- CrCl2 in P4/mbm: r2SCAN meta-GGA density 2.37 g/cm³, energy above competing phases 58 meV/atom, cohesive energy 3.37 eV/atom; vs measured: CrCl2 (Pnnm): density 2878 kg/m³ (298 K), cohesive energy 3.58 eV per atom (heats of formation)
- rock-salt NaBr in No. 225, +1% uniaxial strain along [001]: GW (G0W0 from LDA) calculated band gap 6.52 eV; vs measured: unstrained NaBr (NaCl structure, Fm-3m): band gap 7.5 eV (approximate value)
- CrLiO2 in No. 227: HSE06 hybrid DFT volume 8.7 Å³/atom; vs measured: CrLiO2 (R-3m): volume 8.76 Å³/atom (diffraction)
- Rb2SnBr5Cl in Cm: HSE06 hybrid DFT calculated least direct gap 2.46 eV
- PtVSi in No. 216: GGA-PBEsol density of states within about 0.4 eV of the Fermi level 0.815 states/eV per atom, spin polarisation near the Fermi level 82.88 %, largest spin moment on one atom 1.004 μB
- B1 PbS, +3.6% biaxial strain in the (001) plane: GGA-PBE volume 28.8 Å³/atom; vs measured: unstrained PbS (Fm-3m): volume 26.15 Å³/atom (diffraction)
- CoSe in No. 87: GGA-PBEsol volume 15.4 Å³/atom; vs measured: CoSe (P63/mmc): volume 15.12 Å³/atom (diffraction)
- Al3Na3P4 in No. 215: r²SCANh energy of formation -0.32 eV/atom